formula  space group  observed  method  bulk modulus [GPa]
YZr<sub>4</sub>C<sub>4</sub>O  I4/m  -  DFT (r2SCAN)  205
Na2Pd3O4  Immm  -  DFT (r2SCAN)  109
NaInCl<sub>4</sub> (sodium tetrachloroindate)  C2/m  -  r2SCAN+rVV10  17
Ta3NbRh4  I4/mmm  -  DFT-PBEsol  257
AgHg2GaTe4  I-42m  -  DFT (r2SCAN)  43
Sc<sub>4</sub>PdHg  P4/mmm  -  hybrid DFT (HSE06)  78
Pd<sub>2</sub>O<sub>3</sub> (palladium(III) oxide)  Cmmm  -  DFT (r2SCAN)  196
cubic tin tungstate  -  bulk modulus = 22.9 GPa (powder, synchrotron XRD in a diamond-anvil cell)  DFT (r2SCAN)  19